Computed values

Na7Fe3O10 (space group C2/m) / r2SCAN+U / calculated electronic band gap: 0.67 eV
orthorhombic CaCu$_{2}$S$_{2}$ (space group Pnnm, no. 58) / r2SCAN+rVV10 / density ρ: 4.33 g/cm3 / energy above the lowest-energy combination of other phases: 56 meV per atom / cohesion energy: 4.40 eV atom⁻¹
orthorhombic zirconium pentatelluride (space group Cmcm, no. 63), nanosheet, thickness of 2 layers / DFT-LDA / calculated electronic band gap: 0.00 eV [experiment: ZrTe5 (Cmcm): band gap 0.08 eV (monolayer, 2D topological insulator gap, at surface step edge)]
MgCl2 (space group P-3m1) / GGA-PBE / V/N: 26.5 Å³/atom [experiment: volume 22.68 Å³/atom (diffraction)]
rhombohedral calcium metaniobate (space group R3, no. 146) / MACE-MPA-0 (machine-learned potential) / lowest zone-centre optic mode frequency (negative when imaginary): -76.72 cm⁻¹
monoclinic AgS$_{4}$V$_{2}$ (space group C2/m, no. 12), double counting: fixed, kelvin: 600 / PBEsol+DMFT at 600 K with a fixed double counting, paramagnetic / DMFT gap in the paramagnetic phase: 0.0 eV / DFT+DMFT mass enhancement factor: 2.2 / linear specific-heat coefficient γ (DMFT, per f.u.): 53.3 mJ/(mol K²) / maximum persistent local moment μ$_{loc}$ (one Cartesian component, paramagnetic DMFT): 1.1 Bohr magnetons / largest single-axis instantaneous local moment from dynamical mean-field theory: 2.05 Bohr magnetons
SrOsSi (space group P4/nmm) / GGA-PBE / magnetic moment: 0.00 Bohr magnetons per atom
zinc-blende GaAs (space group F-43m), -2% biaxial strain in the (001) plane / GW (G₀W₀@PBE) / calculated minimum direct band gap: 1.448 eV [experiment: unstrained GaAs (sphalerite, F-43m): band gap 1.42 eV (298 K)]
tetragonal magnesium germanium nitride (space group I-42d, no. 122) / GLLB-SC / electron effective mass m*: 0.27 m0
monoclinic calcium chlorite (space group C2, no. 5) / r²SCAN / formation energy from the elements: -0.77 eV atom⁻¹ [experiment: Ca(ClO2)2 (phase not stated): formation enthalpy -162.1 kcal/mol, or -1.004 eV/atom (298 K)]
Ba2MgB2S6 (space group R-3m) / HSE / formation energy from the elements: -1.35 eV atom⁻¹
(100) orthorhombic As$_{2}$Ba$_{2}$Cd surface (space group Cmc2$_{1}$, no. 36), t$_{film}$ = 6.8 Å / HSE06@PBE / calculated minimum direct band gap: 1.337 eV
hexagonal KSbZn (space group P6$_{3}$/mmc, no. 194) / GGA-PBE / calculated electronic band gap: 0.43 eV
NaAlS2 (space group I4/mcm) / r2SCAN+rVV10 (remark: without LO-TO splitting) / ω$_{max}$(Γ): 503 cm⁻¹
orthorhombic Si$_{3}$Sn (space group Fmm2, no. 42), strained +3.6% in shear between [100] and [001] / GGA-PBEsol / lowest zone-centre optic mode frequency (negative when imaginary): 88.66 cm⁻¹
tetragonal AlCu$_{2}$Ti (space group P4mm, no. 99) / EAM (force field) / B$_{0}$: 86 GPa
RaTiO3 (space group Pm-3m) / r2SCANh / magnetic moment: 0.00 Bohr magnetons per atom
CaRu2Al2B (space group P4/mmm) / r²SCAN / formation energy from the elements: -0.55 eV atom⁻¹
Ti2Os (space group P-3m1) / r2SCANh / density ρ: 10.41 g/cm3
rhombohedral F$_{12}$Fe$_{3}$K$_{4}$ (space group R-3m, no. 166) / r2SCAN+U / V/N: 14.0 Å³/atom [experiment: volume 14.18 Å³/atom (296 K, diffraction)]
BaSn4AsTe4 (space group R-3m) / r²SCAN / formation energy from the elements: -0.50 eV atom⁻¹
hexagonal HfN$_{4}$Nb$_{2}$Ta (space group P-6m2, no. 187) / PET-MAD-S 1.6 (machine-learned potential) / formation energy from the elements: -1.48 eV atom⁻¹
monoclinic LaMgNaO$_{6}$W (space group C2/m, no. 12) / HSE / calculated smallest direct gap: 4.70 eV
FeTiO3 (space group Cc) / r2SCAN+U / formation energy from the elements: -2.53 eV atom⁻¹ [experiment: FeTiO3 (R-3): formation enthalpy -1207.1 kJ/mol (298 K)]
orthorhombic AgCs$_{2}$Sb (space group Cmcm, no. 63) / r2SCAN+rVV10 / density ρ: 5.04 g/cm3 / energy above the lowest-energy combination of other phases: -19 meV per atom / cohesion energy: 2.38 eV atom⁻¹
cubic Br$_{3}$ClCu$_{4}$ (space group P-43m, no. 215) / GGA-PBEsol / hole eff. mass (directional harmonic avg.): 0.439 m0 / Hill-averaged shear modulus G$_{H}$: 11.61 GPa / Hill-averaged Young's modulus: 32.59 GPa / maximum phonon frequency at Γ (simulation cell): 225.9 cm⁻¹ / mixing enthalpy with respect to F-43m CuBr and F-43m CuCl: 3.003 meV per atom / ν$_{VRH}$: 0.403
AlCu, (001) slab, about 13 Å thick, orientation given in the ordered crystal's axes, with gold in place of the outermost copper / GGA-PBE / mean density of states in a window of roughly ±0.2 eV centred on E$_{F}$: 0.304 states/eV per atom
monoclinic tungsten difluoride dioxide (space group Cc, no. 9) / r2SCAN+rVV10 / formation energy from the elements: -2.60 eV atom⁻¹
tetragonal B$_{2}$Fe$_{2}$U (space group I4/mmm, no. 139) / r²SCAN / V/N: 11.0 Å³/atom
rhombohedral Ba$_{2}$O$_{6}$SbTl (space group R-3, no. 148) / HSE / calculated smallest direct gap: 1.52 eV
tetragonal potassium tetrafluorocobaltate(II) (space group I4/mmm, no. 139) / r2SCAN+U / formation energy from the elements: -2.61 eV atom⁻¹
hexagonal Nb$_{2}$O$_{3}$Ta (space group P-62m, no. 189) / r²SCAN / V/N: 11.8 Å³/atom